When C54-titanium disilicide (-0.75% [010] uniaxial strain) is calculated with PBEsol, the D(E) averaged from about 0.2 eV below to about 0.2 eV above E_F is 0.362 states/eV per atom, the direction-averaged Drude plasma frequency is 5.179 eV, the (ρλ)_avg over directions is 12.04 10⁻¹⁶ Ω m², the strain energy E_s is 0.787 meV atom⁻¹ and the σ (uniaxial, tension positive) is -2.546 GPa. Measurements on unstrained TiSi2 (Fddd) find a plasma energy of 4.2 eV (Drude fit to optical constants). We ran r²SCAN on HfPd2Ga (Fm-3m) (on the lattice of HfPd2Al) and found that its D(E) averaged from about 0.2 eV below to about 0.2 eV above E_F is 0.536 states/eV per atom and its average Fermi velocity is 4.695 10⁵ m/s. We ran PBE on ReC2 (P63/mmc) and found that its D(E) averaged from about 0.2 eV below to about 0.2 eV above E_F is 0.394 states/eV per atom. When InAuPdSn (P3m1) is calculated with PBEsol, the D(E) averaged from about 0.2 eV below to about 0.2 eV above E_F is 0.482 states/eV per atom, the average Fermi velocity is 8.258 10⁵ m/s, the Hill shear modulus is 23.02 GPa, the aggregate Young's modulus Y (VRH) is 64.39 GPa, the stiffness matrix element C11 is 118.2 GPa and the stiffness matrix element C12 is 100.7 GPa.